According to r²SCAN, a film of MoNi4 on InGaAs2(110) has an interface energy of 0.77 J/m².
At the r²SCAN level, the niobium tungsten boride Nb2WB2 [P4/mbm] shows a reflectance (450 nm) of 52 %, a reflectance (550 nm) of 51 %, a reflectance (633 nm) of 54 % and a reflectance (650 nm) of 55 %.
According to r2SCAN+rVV10, the hexagonal CaIn2P2(0001)/cubic Si(111) interface has a work of separation of 3.41 J/m², a shortest distance across of 2.58 Å and an interface dipole of -0.559 eV.
According to HSE06+SOC, holes in the valence band of calcium bismuth oxide CaBi2O6 [P4_2/mnm] has a Seebeck coefficient at 300 K (doping 1e+18 per cm³) of 602 μV/K, a Seebeck coefficient at 300 K (doping 1e+19 per cm³) of 404 μV/K, a Seebeck coefficient at 300 K (doping 1e+20 per cm³) of 213 μV/K and a Seebeck coefficient at 300 K (doping 1e+21 per cm³) of 64 μV/K.
According to HSE, C16H20CuMo6N6O22 [P-1] has a sizes of the largest moments within atomic spheres (Cu) of 0.79 μB.
According to r²SCAN, In substituting for Hg (site 1 of 2) in Hg2Zn3Te5 [Cm] (1 in 6) has a lattice constant a of 14.82 Å, a lattice constant b of 4.435 Å, a lattice constant c of 11.00 Å, a mean distance from the doped site to its 4 nearest neighbours of 2.853 Å and a change in volume per atom of 1.228 %.
According to r²SCAN, the Sr-Pd-Al compound Sr3Pd3Al2 [Pnma] has a mean Bader basin volume (Sr) of 21.1 Å³, a mean Bader basin volume (Pd) of 35.9 Å³ and a mean Bader basin volume (Al) of 14.9 Å³.
At the PET-MAD-S 1.6 (machine-learned potential) level, the Mo-Ta-Nb compound MoTa2Nb4 [C2/m] (at 6 GPa) shows a volume of 17 Å³ per atom.
According to r2SCAN and r2SCAN+rVV10, Sr3BaSb2O [I4mm] has a refractive indices for light polarised (across c) of 2.753 and a refractive indices for light polarised (along c) of 2.641.
According to HSE06, on the structure from r2SCAN, of the electrons alone, at long wavelengths, the gallium aluminum nitride GaAlN2 [P3m1] has a birefringence in HSE06 of 0.034 and a refractive index in HSE06 of 2.148.
At the SevenNet-l3i5 (machine-learned potential) level, the zirconium nickel boride ZrNi2B2 [I4/mmm] shows an energy of formation of -0.7 eV per atom.
According to r2SCAN+rVV10, the hexagonal NbN(10-10)/rhombohedral LiRhO2(10-14) interface has a shortest distance across of 1.97 Å and an interface dipole of 1.12 eV.
At the r²SCAN level, fergusonite NbHoO4 shows a bulk modulus of 159 GPa. In the lab, it shows a bulk modulus of 185 GPa (fergusonite, monoclinic, 300 K, high-pressure powder XRD).
At the r2SCAN shifted to the HSE06 gap level, the strontium cerium plutonium nitride Sr4Ce3PuN8 [R-3m] shows a refractive index at 589 nm (across c) of 3.38 and a refractive index at 589 nm (along c) of 2.86.
At the r2SCAN+rVV10 level, Rb2KTlCl6 [P21/c] shows an energy above hull of 15 meV/atom, a cohesive energy of 3.08 eV/atom, a density of 3.34 g/cm³ and a formation energy with spin-orbit coupling of -1.795 eV/atom.
At the r²SCAN level, the Fe-Cu-Ga compound FeCu5Ga2 [P4/mmm] shows a mean Bader charge (Fe) of 0.28 e, a mean Bader charge (Cu) of -0.12 e and a mean Bader charge (Ga) of 0.17 e.